## Cs2RaP2O6 (R-3m)
r2SCAN meta-GGA results
ΔEf: -2.58 eV per atom

## ZnTe (Pnma, #62), at a pressure of 0.5 GPa
PET-OMAD-S+D3(BJ) (machine-learned potential) results
remark: doubtful: it relaxed to a cell whose proportions differ from the given one's by over 8%
volume: 25.6 Å3/atom
measured: ZnTe (F-43m) at ambient pressure: volume 28.08 Å³/atom (diffraction)

## NbV2Sn (P4/mmm)
r2SCAN meta-GGA results
magnitude of e²qQ/h at the V site: 4.88 MHz
V NQR frequency ν_NQR (highest line): 1.04 MHz
principal EFG component Vzz at the Sn site: -12.2 ×10²¹ V/m²
tin electric field gradient (EFG) asymmetry parameter: 0.00

## SnSr3Cl8 (I4/mmm, #139)
r2SCAN+rVV10 shifted to the HSE06 gap results
RI (long-wavelength limit): 1.84
high-frequency dielectric constant ε∞: 3.40
real refractive index (589 nm): 1.89
long-wavelength birefringence: 0.001
birefringence at a wavelength of 589 nm: 0.002
constringence: 27

## Ag4Pt3 (R3, #146), neutral interstitial N atom, 28-atom supercell
DFT (PBEsol) results
electronic DOS in a window of about ±0.4 eV centered on the Fermi energy: 0.526 states/eV per atom

## Sc6SiGeC2 (Fm-3m), -1.6% biaxial strain in the (001) plane
DFT (PBEsol) results
remark: without LO-TO splitting
highest-frequency Γ mode without LO–TO splitting: 623 cm-1

## InRu5Sc6 (Immm, #71)
r2SCAN meta-GGA results
energy width ΔE of the hyperbolic window: 0.00 eV
avg. Im ε_inter for λ from 800 to 2500 nm: 43

## Cs4Hg3Cl10 (I4/mmm)
r2SCAN+rVV10 results
average electron effective mass: 0.37 m_e

## Ga6NiLa (P4/mmm, #123)
r2SCAN meta-GGA results
C_abs/V of a small sphere in water (400–700 nm): 11 μm²/μm³
C_abs/V of a small sphere in water (700–1350 nm): 5.1 μm²/μm³

## TiC(100) grown on BaI2(100)
r2SCAN+rVV10 results
remark: this method failed a lab check: work of separation
interface separation energy: 0.29 J m-2

## Ca3Al2Se6O18 (R-3c, #167), T/K = 300
r2SCAN meta-GGA results
phonon frequency below which 50% of the heat is carried for a grain size of 100 nm: 55 cm-1
phonon frequency below which 90% of the heat is carried for a grain size of 100 nm: 126 cm-1

## CrGeSbO6 (P-421m, #113), ion: Cu, by: interstitial, directions: 1
a learned potential (on structures that it relaxed and DFT didn't) results
copper interstitial migration energy along the most favorable pathway (machine-learning potential): 1.861 eV

## Li3N (P6/mmm), +1% biaxial strain in the (0001) plane
r2SCAN+D4 results
static k value: 10.1
measured: unstrained Li3N (P6/mmm): static permittivity 6 (along c, infrared reflectivity)

## Sn5Si3 (P-4m2)
r2SCAN meta-GGA results
elastic stiffness coefficient c33: 88.12 GPa
elastic stiffness coefficient c44: 39.57 GPa
ν (Hill average): 0.262
estimated Vickers hardness (empirical correlation): 4.851 GPa
longitudinal sound velocity vl (polycrystalline): 4.520 km s⁻¹
vt (polycrystal): 2.568 km s⁻¹

## Ga2MnTeSe3 (P1, #1), T/K = 300
r2SCAN+rVV10 results
a-axis lattice thermal conductivity: 4.8 W/mK
lattice contribution to the b-axis thermal conductivity: 4.9 W/mK
lattice thermal conductivity along [001]: 6.3 W/mK

## ScFeZn4 (F-43m)
r2SCAN meta-GGA results
largest local spin moment inside an integration sphere: 2.81 μB

## CuY5Te4 (I4/m, #87)
r2SCAN+rVV10 results
Te 5p orbital occupancy per atom: 4.5
Te 5p-band center vs. EF (occupied states): -4.11 eV

## Hf2ZrNiPd3As4 (Pm)
r2SCAN+SOC results
remark: The undoped crystal's own electrons and holes change the coefficient by 10 μV/K or more up to 10²⁰ per cm³ at 300 K, up to 10²¹ at 600 K and up to 10²¹ at 900 K, and the second set's often at heavier doping and lower temperature too. Those values, of which some even have their sign reversed, hang on the overlap, and on giving electrons and holes the same relaxation time. r2SCAN can close a real gap. HSE06 gives these bands no gap
undoped Seebeck coefficient along the third-best conducting direction at 300 K: 24 μV/K
undoped Seebeck coefficient along the third-best conducting direction at 600 K: 21 μV/K
undoped Seebeck coefficient along the third-best conducting direction at 900 K: -9 μV/K

## Ti2CuB2 (Cmmm)
r2SCAN meta-GGA results
principal EFG component Vzz at the Ti site: -1.02 ×10²¹ V/m²
titanium electric field gradient (EFG) asymmetry parameter: 0.77
magnitude of e²qQ/h at the Ti site: 6.12 MHz
Ti NQR frequency ν_NQR (highest line): 1.23 MHz
principal EFG component Vzz at the Cu site: 3.13 ×10²¹ V/m²
copper electric field gradient (EFG) asymmetry parameter: 0.73

## InGaAs2(100) [zincblende (110)] grown on OsSb2(010), fit 2
r2SCAN+rVV10 results
interface separation energy: 1.44 J m-2
shortest interatomic distance across the interface: 2.56 angstrom
interface dipole (ID): 0.100 eV

## Rb2AcNpTe4 (P2/m)
r2SCAN+rVV10 shifted to the HSE06 gap results
calculated absorption edge offset above Eg: 0.34 eV
direct optical absorption onset E_onset at 10 μm⁻¹: 2.66 eV
α_direct at λ = 589 nm: 0.52 per μm
ideal solar conversion efficiency of a 0.5 micron thick PV cell without phonon-assisted absorption: 16.4 %

## La2PdPtP2 (P-6m2)
r2SCAN meta-GGA results
ΔEf: -1.50 eV per atom

## MgBeMn2Te4 (R3m)
r2SCAN meta-GGA results
remark: not the ground state
average electron effective mass: 2.48 m_e

## Mg4TeSe3 (Pm-3m, #221), -2% (111) biaxial strain
HISS results
remark: without LO-TO splitting
highest-frequency Γ mode without LO–TO splitting: 288 cm-1

## Ta3Co2Mo4 (P-3m1), on the lattice of Ta3W2Mo4
r2SCAN meta-GGA results
electronic DOS in a window of about ±0.2 eV centered on the Fermi energy: 0.820 states/eV per atom
spin polarization ratio near the Fermi energy: 29.79 %
highest spin moment of any atom: 1.916 μB

## I4/mcm Pt3Ge(112) on Pnma Sb2S3(100)
r2SCAN+rVV10 results
shortest interatomic distance across the interface: 2.30 angstrom
interface dipole (ID): 0.32 eV

## InB4Sb5 (Imm2, #44)
r2SCAN meta-GGA results
ΔEf: 0.36 eV per atom

## YTiN2 (C2/m)
PET-OMAD-S (machine-learned potential) results
volume: 11.4 Å3/atom

## In4GaBi (P4/mmm)
r2SCAN meta-GGA results
interband contribution to ε2 at 0.5 eV: 206
interband contribution to ε2 at 0.75 eV: 103
interband contribution to ε2 at 1 eV: 68
interband contribution to ε2 at 1.25 eV: 38
interband contribution to ε2 at 1.5 eV: 27
interband contribution to ε2 at 2 eV: 17

## Ni3B(011) grown on Ru(10-10)
r2SCAN+rVV10 results
interface separation energy: 5.19 J m-2
shortest interatomic distance across the interface: 2.15 angstrom
work function of Ni3B minus that of Ru: -0.0189 eV

## ZnSrSi (P63/mmc, #194), Ga replacing Si, substituted fraction x = 1/8
r2SCAN+D3(BJ) results
ΔE_sub: 0.43 eV

## BiCuOS (C2221)
r2SCAN meta-GGA results
bulk modulus K: 58 GPa